Crystal  Symmetry  Case  Method  Remark  Result  expt.
CaBe2Ge2  P4/nmm  -  r²SCAN  metallic, and in good metals electrons carry most of the heat  carrier thermal conductivity at 300 K according to the Wiedemann–Franz law 61 W/m·K; Pugh's ratio B/G 1.38; longitudinal wave speed c$_{L}$ 6.07 km/s; v$_{t}$ 3.69 km/s; average speed of sound 4.07 km/s; θ$_{Debye}$ 483 K; minimum lattice thermal conductivity 1.2 W/m·K  -
Ni3Ti-type ZrPd$_{3}$  -  -  r²SCAN  metallic, and in good metals electrons carry most of the heat  carrier thermal conductivity at 300 K according to the Wiedemann–Franz law 49 W/m·K; Pugh's ratio B/G 2.20; longitudinal wave speed c$_{L}$ 5.31 km/s; v$_{t}$ 2.83 km/s; average speed of sound 3.16 km/s; θ$_{Debye}$ 373 K; minimum lattice thermal conductivity 0.96 W/m·K  -
AuGe  P63/mmc  -  r²SCAN  metallic, and in good metals electrons carry most of the heat  electronic contribution to the thermal conductivity (WF law, PBEsol, 300 K) 33 W/m·K; Pugh's ratio B/G 5.07; longitudinal wave speed c$_{L}$ 3.32 km/s; v$_{t}$ 1.31 km/s; average speed of sound 1.49 km/s; θ$_{Debye}$ 164 K; minimum lattice thermal conductivity 0.45 W/m·K  -
Fe2AlB2  Cmmm  at 300 K  r²SCAN  metallic, and in good metals electrons carry most of the heat; the lattice part leaves out scattering by electrons, so may be too high  electronic contribution to the thermal conductivity (WF law, PBEsol, 300 K) 23 W/m·K; lattice heat conductivity 45 W/m·K; isotopically pure κ$_{ph}$ 47 W/m·K; phonon thermal conductivity κ$_{ph}$ in grains of size 100 nm 26 W/m·K; lattice thermal diffusivity α$_{L}$ 14 mm²/s; ρc_v 3.30 MJ/(m³ K); heat-capacity-weighted anharmonic linewidth-to-frequency ratio in percent 0.51  -
Hf$_{3}$Te$_{2}$  I4/mmm  -  r2SCAN+rVV10  metallic, and in good metals electrons carry most of the heat  Wiedemann–Franz estimate of the electron thermal conductivity in r2SCAN at 300 K 12 W/m·K; Pugh's ratio B/G 1.46; longitudinal wave speed c$_{L}$ 3.17 km/s; v$_{t}$ 1.90 km/s; average speed of sound 2.10 km/s; θ$_{Debye}$ 214 K; minimum lattice thermal conductivity 0.46 W/m·K  -
B2 ZrOs  -  -  r²SCAN  metallic, and in good metals electrons carry most of the heat  carrier thermal conductivity at 300 K according to the Wiedemann–Franz law 180 W/m·K; Pugh's ratio B/G 1.99; longitudinal wave speed c$_{L}$ 5.24 km/s; v$_{t}$ 2.88 km/s; average speed of sound 3.21 km/s; θ$_{Debye}$ 367 K; minimum lattice thermal conductivity 0.91 W/m·K  -
PdCu$_{6}$Ge  P$\bar{6}$m2  -  r²SCAN  metallic, and in good metals electrons carry most of the heat  carrier thermal conductivity at 300 K according to the Wiedemann–Franz law 84 W/m·K; Pugh's ratio B/G 3.31; longitudinal wave speed c$_{L}$ 4.85 km/s; v$_{t}$ 2.25 km/s; average speed of sound 2.54 km/s; θ$_{Debye}$ 327 K; minimum lattice thermal conductivity 0.97 W/m·K  -
ScGa$_{2}$  Imma  -  r²SCAN  metallic, and in good metals electrons carry most of the heat  carrier thermal conductivity at 300 K according to the Wiedemann–Franz law 28 W/m·K; Pugh's ratio B/G 1.62; longitudinal wave speed c$_{L}$ 5.32 km/s; v$_{t}$ 3.09 km/s; average speed of sound 3.43 km/s; θ$_{Debye}$ 392 K; minimum lattice thermal conductivity 0.94 W/m·K  -
BaPt$_{3}$  R$\bar{3}$m  -  r²SCAN  metallic, and in good metals electrons carry most of the heat  carrier thermal conductivity at 300 K according to the Wiedemann–Franz law 57 W/m·K; Pugh's ratio B/G 2.58; longitudinal wave speed c$_{L}$ 3.31 km/s; v$_{t}$ 1.67 km/s; average speed of sound 1.88 km/s; θ$_{Debye}$ 192 K; minimum lattice thermal conductivity 0.44 W/m·K  -
CaRh$_{2}$B$_{2}$  Fddd  for T = 300 K  r²SCAN  metallic, and in good metals electrons carry most of the heat; the lattice part leaves out scattering by electrons, so may be too high  carrier thermal conductivity at 300 K according to the Wiedemann–Franz law 19 W/m·K; lattice heat conductivity 14 W/m·K; isotopically pure κ$_{ph}$ 14 W/m·K; phonon thermal conductivity κ$_{ph}$ in grains of size 100 nm 8.5 W/m·K; lattice thermal diffusivity α$_{L}$ 5.9 mm²/s; ρc_v 2.34 MJ/(m³ K); heat-capacity-weighted anharmonic linewidth-to-frequency ratio in percent 1.1  -
TaNi$_{6}$Zn  P$\bar{6}$m2  -  r²SCAN  metallic, and in good metals electrons carry most of the heat  carrier thermal conductivity at 300 K according to the Wiedemann–Franz law 28 W/m·K; Pugh's ratio B/G 2.71; longitudinal wave speed c$_{L}$ 5.50 km/s; v$_{t}$ 2.73 km/s; average speed of sound 3.07 km/s; θ$_{Debye}$ 404 K; minimum lattice thermal conductivity 1.2 W/m·K  -
La3Pd4Si4  Immm  -  r²SCAN  metallic, and in good metals electrons carry most of the heat  carrier thermal conductivity at 300 K according to the Wiedemann–Franz law 11 W/m·K; Pugh's ratio B/G 2.85; longitudinal wave speed c$_{L}$ 4.78 km/s; v$_{t}$ 2.34 km/s; average speed of sound 2.63 km/s; θ$_{Debye}$ 286 K; minimum lattice thermal conductivity 0.70 W/m·K  Debye temperature 280 K (polycrystal, calorimetric, normal-state heat capacity)
Mg$_{3}$GaN  Pm$\bar{3}$m  -  r²SCAN  metallic, and in good metals electrons carry most of the heat  carrier thermal conductivity at 300 K according to the Wiedemann–Franz law 55 W/m·K; Pugh's ratio B/G 1.37; longitudinal wave speed c$_{L}$ 6.90 km/s; v$_{t}$ 4.20 km/s; average speed of sound 4.64 km/s; θ$_{Debye}$ 554 K; minimum lattice thermal conductivity 1.4 W/m·K  -
V2Al3  C2/m  -  r²SCAN  metallic, and in good metals electrons carry most of the heat  carrier thermal conductivity at 300 K according to the Wiedemann–Franz law 45 W/m·K; Pugh's ratio B/G 1.46; longitudinal wave speed c$_{L}$ 7.96 km/s; v$_{t}$ 4.76 km/s; average speed of sound 5.27 km/s; θ$_{Debye}$ 645 K; minimum lattice thermal conductivity 1.6 W/m·K  -
WB4  P63/mmc  -  r2SCAN+rVV10  metallic, and in good metals electrons carry most of the heat  Wiedemann–Franz estimate of the electron thermal conductivity in r2SCAN at 300 K 56.00 W/m·K; mean sound velocity (Debye average) 5.50 km/s; maximum sound velocity over all directions 10.58 km/s; minimum acoustic velocity v$_{min}$ over all propagation directions 4.41 km/s; characteristic acoustic impedance of the polycrystalline material 75.3 MRayl; minimum lattice thermal conductivity at 300 K (Cahill model) 1.72 W/m·K  -
HfTiN$_{2}$  P4/mmm  for T = 300 K  r²SCAN  metallic, and in good metals electrons carry most of the heat; the lattice part leaves out scattering by electrons, so may be too high  carrier thermal conductivity at 300 K according to the Wiedemann–Franz law 31 W/m·K; lattice heat conductivity 32 W/m·K; isotopically pure κ$_{ph}$ 35 W/m·K; phonon thermal conductivity κ$_{ph}$ in grains of size 100 nm 16 W/m·K; lattice thermal diffusivity α$_{L}$ 11 mm²/s; ρc_v 3.02 MJ/(m³ K); heat-capacity-weighted anharmonic linewidth-to-frequency ratio in percent 1.7  -
Ti$_{6}$CN$_{2}$  P4$_{2}$/mnm  -  r²SCAN  metallic, and in good metals electrons carry most of the heat  carrier thermal conductivity at 300 K according to the Wiedemann–Franz law 25 W/m·K; Pugh's ratio B/G 1.60; longitudinal wave speed c$_{L}$ 8.92 km/s; v$_{t}$ 5.21 km/s; average speed of sound 5.77 km/s; θ$_{Debye}$ 740 K; minimum lattice thermal conductivity 2.0 W/m·K  -
Sc3S4  C2/m  -  r²SCAN  metallic, and in good metals electrons carry most of the heat  carrier thermal conductivity at 300 K according to the Wiedemann–Franz law 22 W/m·K; Pugh's ratio B/G 1.41; longitudinal wave speed c$_{L}$ 6.65 km/s; v$_{t}$ 4.02 km/s; average speed of sound 4.44 km/s; θ$_{Debye}$ 486 K; minimum lattice thermal conductivity 1.1 W/m·K  -
Y3As2Se  Immm  -  r²SCAN  metallic, and in good metals electrons carry most of the heat  carrier thermal conductivity at 300 K according to the Wiedemann–Franz law 43 W/m·K; Pugh's ratio B/G 1.47; longitudinal wave speed c$_{L}$ 5.30 km/s; v$_{t}$ 3.17 km/s; average speed of sound 3.51 km/s; θ$_{Debye}$ 360 K; minimum lattice thermal conductivity 0.77 W/m·K  -
BaRhCu$_{2}$  R$\bar{3}$m  -  r²SCAN  metallic, and in good metals electrons carry most of the heat  carrier thermal conductivity at 300 K according to the Wiedemann–Franz law 47 W/m·K; Pugh's ratio B/G 2.97; longitudinal wave speed c$_{L}$ 3.81 km/s; v$_{t}$ 1.84 km/s; average speed of sound 2.06 km/s; θ$_{Debye}$ 221 K; minimum lattice thermal conductivity 0.54 W/m·K  -
L10 FePd  -  for T = 300 K  r²SCAN  metallic, and in good metals electrons carry most of the heat; the lattice part leaves out scattering by electrons, so may be too high  electronic contribution to the thermal conductivity (WF law, PBEsol, 300 K) 320 W/m·K; phonon thermal conductivity along the a axis 9.0 W/m·K; lattice thermal conductivity along the b axis 9.0 W/m·K; κ$_{ph}$ ∥ c 7.1 W/m·K  -
Sr$_{2}$Au$_{3}$ZnGe$_{4}$  P$\bar{4}$m2  -  r²SCAN  metallic, and in good metals electrons carry most of the heat  carrier thermal conductivity at 300 K according to the Wiedemann–Franz law 24 W/m·K; Pugh's ratio B/G 3.18; longitudinal wave speed c$_{L}$ 3.55 km/s; v$_{t}$ 1.67 km/s; average speed of sound 1.88 km/s; θ$_{Debye}$ 202 K; minimum lattice thermal conductivity 0.50 W/m·K  -
Hf4C2SbTe  P-6m2  -  r²SCAN  metallic, and in good metals electrons carry most of the heat  carrier thermal conductivity at 300 K according to the Wiedemann–Franz law 27 W/m·K; Pugh's ratio B/G 1.79; longitudinal wave speed c$_{L}$ 4.77 km/s; v$_{t}$ 2.70 km/s; average speed of sound 3.00 km/s; θ$_{Debye}$ 345 K; minimum lattice thermal conductivity 0.84 W/m·K  -